DFT (r2SCAN) run on ScHf₂TiN₄ (P2/m) finished: magnetic moment = 0.00 μ_B/atom
DFT (r2SCAN) run on Zr2V2C3 (C2/m) finished: line resistivity at 8 nm linewidth and 300 K (square cross-section, r2SCAN with any spin-orbit coupling correction) = 67.7 μΩ-cm, τ_Drude(300 K) = 16.3 fs, Ziman resistivity ρe-ph at T = 77 K (r²SCAN plus SOC correction, if any) = 2.84 μΩ-cm, intraband plasma energy at the r2SCAN level = 2.84 eV, relative increase in electron-phonon resistivity with temperature at 300 K in r²SCAN (spin-orbit correction included, if any) = 0.456 % per K, ρ_max/ρ_min over directions (r2SCAN, SOC-corrected where applicable) = 1.97
DD-RSH-CAM run on Mg6Se5S (C2/m), interstitial H finished: (+/−) thermodynamic transition level above the valence band edge = 2.54 eV, (+/−) thermodynamic transition level below the conduction band edge = 0.70 eV
hybrid DFT (HSE06) run on (100)-oriented copper bismuthate surface (I4cm), terminated by a half-occupied layer of Cu over O, from the bulk band edges finished: CBM depth below vacuum = 2.77 eV
DFT (r2SCAN) run on Cs₂Hg(CO₃)₂ (C2/m) finished: average Bader charge of Cs = 0.90 e, average Bader charge of Hg = 1.11 e, average Bader charge of C = 2.31 e, average Bader charge of O = -1.26 e
r²SCAN+DMFT at 600 K with a fixed double counting, paramagnetic run on HfCrP (Pnma), double counting: fixed, bands: r2scan, kelvin: 600 finished: DMFT-calculated electronic gap of the paramagnet = 0.0 eV, largest dynamically screened local magnetic moment along a single axis in the paramagnetic phase (DMFT) = 0.90 Bohr magnetons, highest DMFT-calculated instantaneous local moment along the quantization axis = 2.14 Bohr magnetons
DFT (r2SCAN) run on crystalline W₃Ta electrode on a-HfO₂ (remark: a learned potential made the glass) finished: work function of the separated electrode = 4.011 eV, work of separation with slabs frozen at the interface geometry = 3.582 J/m^2
DFT (r2SCAN) run on Ni₂Pt (Cmcm) finished: orbital-resolved DOS at EF for Ni 3d (eV⁻¹ per Ni atom) = 1.29, orbital-resolved DOS at EF for Pt 5d (eV⁻¹ per Pt atom) = 0.49
DFT (r2SCAN) run on Ag₂V₂O₇ (C2/c) finished: average volume per atom = 15.5 Å3/atom
MS2 run on TaNb2WTe8 (P-6m2) finished: average DOS within approximately ±0.4 eV of the Fermi level = 0.613 states/eV per atom
r²SCAN+U run on BaCaVO(PO₄)₂ (P2₁/c), at 600 K finished: a-axis κph within one 100 nm crystallite = 0.96 W/mK, lattice thermal conductivity κL of an individual 100 nm crystallite along the b axis = 0.98 W/mK, lattice thermal conductivity along the c axis within a single 100 nm grain = 1.0 W/mK
DFT (r2SCAN) run on a-GeO₂, Hᵢ, mean over sites (remark: the same calculation in HSE06 failed its lab check; a learned potential made the glass) finished: (+/0) thermodynamic transition level above the valence band edge = 3.31 eV, (0/−) thermodynamic transition level above the valence band edge = 3.00 eV, (+/−) thermodynamic transition level above the valence band edge = 3.16 eV
DFT (r2SCAN) run on (101̄1)-oriented ordered Hf₀.₂₅Zr₀.₇₅N surface (R3̄m), terminated by N over Zr and Hf and, on the other side, terminated by N over Zr, N and Zr finished: mean E_surf = 2.58 J/m^2, mean tensile surface stress τ (in-plane average) = 0.0 N/m
r²SCAN+DMFT at 600 K with a fixed double counting run on Ti₃PbN (Pm3̄m), double counting: fixed, bands: r2scan, kelvin: 600 finished: proportion of states on the magnetic ions at the poorer edge of the DMFT band gap, defined as 0 if the gap is absent or set by a broad band = 0.00 %
hybrid DFT (HSE06) run on (101̄)-oriented MnTe₂S₆ surface (C2/m), terminated by a half-occupied layer of S over a half-occupied layer of Te, a half-occupied layer of S, a half-occupied layer of Mn, a half-occupied layer of S, a half-occupied layer of Te, a half-occupied layer of S and S, from the bulk band edges finished: surface ionization energy = 5.41 eV
HSE03 run on LiNbOsGe (F4̄3m) finished: calculated band gap = 0.76 eV
DFT-PBEsol run on Co₂PdCu₂ (C2/m), spins 120° spiral finished: maximum site-projected spin moment = 1.395 Bohr magnetons
DFT (r2SCAN) run on Mg₂Ni₃In₃ (P6₃/mcm) finished: density of states at the Fermi energy = 0.32 per eV per atom
SevenNet-0 (machine-learned potential) run on NaPrRuH₆ (F4̄3m) finished: isotropic aggregate VP = 4.212 km/s, S-wave velocity of the polycrystalline material = 2.152 km/s, θD from elastic constants = 327.3 K
r²SCAN+rVV10 run on Li₁₂Mg₆Al (R3̄) finished: ρ_calc = 1.08 g/cm³, energy above the lowest-energy combination of other phases = 39 meV atom⁻¹, cohesive energy = 1.81 eV per atom, D(EF) = 0.35 per eV per atom
DFT-PBEsol run on NdNi₄Cu (Cmmm), -0.75% biaxial strain in the (001) plane finished: maximum site-projected spin moment = 2.903 Bohr magnetons, mean in-plane normal stress in the tension-positive convention = -2.148 GPa
DFT (r2SCAN) run on CrTiVSe4 (Cm), at 300 K finished: cubic-to-harmonic force ratio in percent at classical thermal displacements = 18, percent of heat-carrying phonon scattering due to four-phonon processes = 4, percentage of lattice thermal conductivity from wave-like tunnelling = 2
hybrid DFT (HSE06) run on (211)-oriented Cu₅Sc₅O₁₃ surface (P1), terminated by O over O and 2 O, from the bulk band edges finished: CBM depth below vacuum = 5.51 eV
r²SCAN, at 300 K with vibrations run on CoO2 (Pnma) finished: r2SCAN volume at 300 K including vibrational effects = 9.22 Å3/atom; vs observed: CoO2 (Cm): volume = 10.12 Å³/atom (diffraction)
r²SCAN+U run on Mg₇NiSi₄O₁₆ (P1̄), at 600 K finished: upper cut-off frequency enclosing 50% of the integrated spectral thermal conductivity κ(ω) = 103 cm-1, upper cut-off frequency enclosing 90% of the integrated spectral thermal conductivity κ(ω) = 271 cm-1
DFT (r2SCAN) run on Sc₂CdSe₄ (Fd3̄m) finished: lowest zone-center optical phonon frequency (negative if imaginary) = 63.51 cm-1, mean κ_lat (T = 300 K) = 5.429 W/mK, isotopically pure lattice thermal conductivity κ_pure at 300 K, averaged over x, y and z = 5.487 W/mK
hybrid DFT (HSE06) run on Ta5Pt (Cmmm) finished: lowest zone-center optical phonon frequency (negative if imaginary) = 80.30 cm-1
r²SCAN+U run on Cs8Mo3O12(AsO4) (P-1) finished: ΔHf = -2.07 eV per atom
DFT (r2SCAN) run on Sr₂AgHg₂(AsO₄)₃ (I4₁/acd) finished: magnetic moment = 0.00 μ_B/atom
DFT (r2SCAN) run on Pm2TbYN4 (P2/m) finished: ΔHf = -1.80 eV per atom
DFT (r2SCAN) run on Sn2Nb2O7 (Fd-3m) finished: shear modulus of elasticity = 85.9 GPa, modulus of elasticity = 217 GPa, ν = 0.26, ρ_calc = 5.94 g/cm³, hydrostatic bulk modulus = 153 GPa, AU = 0.09
r²SCAN shifted to the HSE06 gap run on Rb2CdPu3O12 (P1) finished: refractive index n at 35° from [010] (λ = 589 nm) = 2.13, refractive index (589 nm, 53° from c) = 2.21, refractive index at 589 nm in a direction 52° from the a axis = 2.42